Formula, Space group, Case, Method, Result, experiment
Ba₃Sr₂Ca₄, C2/m, -, r²SCAN, ρλ product along the least favorable axis 65.1 ×10⁻¹⁶ Ω m²; degree of spin polarization of the current 25 %, -
(101̄1)-oriented La₃Ga₅TaO₁₄ surface, P321, "top layer half a plane of O, then Ga and, on the other side, top layer half a plane of O, then La", r²SCAN, mean surface excess energy per unit area 0.76 J/m²; mean surface stress (f_xx + f_yy)/2 (tension positive) 0.9 N/m, -
(001)-oriented V₃Te₂ surface, I4/mmm, -, r²SCAN, surface formation energy 0.07 J/m², -
AgTcF6, R-3, -, r²SCAN, spontaneous magnetization 0.20 T; spin polarisation at the Fermi level 100 %, -
BaAg₆In₆, Immm, -, r²SCAN, mean Bader effective charge Q_B of Ba 1.16 e; mean Bader effective charge Q_B of Ag -0.29 e; mean Bader effective charge Q_B of In 0.09 e, -
scheelite-type CaMoO₄, I4₁/a, -, DSH, calculated band-gap energy 6.17 eV, "band gap 4.5 eV (tetragonal scheelite, single crystal, optical absorption)"
monoclinic MgWO₄, -, at 300 kelvin, r²SCAN, 100 × F_cubic/F_harmonic at classical thermal displacements 14; % of heat-carrying phonon scattering from 4ph processes 4; Wigner coherence term as a percentage of total κ_L 5, -
Sr3BiAlO6, P21/c, at 600 K, r²SCAN, a-axis phonon thermal conductivity κ_ph 2.2 W/m·K; phonon thermal conductivity along b 1.6 W/m·K; κ_ph ∥ c 2.3 W/m·K, -
TlAcMn₂O₆, Imm2, -, r2SCAN+U, plasma frequency 3.24 eV; rms electron group velocity at E_F 5.23 ×10⁵ m/s; ρλ 25.6 ×10⁻¹⁶ Ω m²; minimum plasma frequency 2.86 eV; max. plasma freq. 3.49 eV; ρ_0λ along the best axis 22.6 ×10⁻¹⁶ Ω m², -
Y₂H₂SeS₃, Pm, -0.75% axial strain in the [010] direction, optB88-vdW, mean atomic volume 21.6 Å^3/atom, -
Mg₂InSbN₄, Pmn2₁, "antimony-site arsenic (As_Sb), site fraction 1/4", r²SCAN, energy of substitution -0.51 eV, -
YAl3N4, P-43m, -, r²SCAN, magnetic moment 0.00 μB/atom, -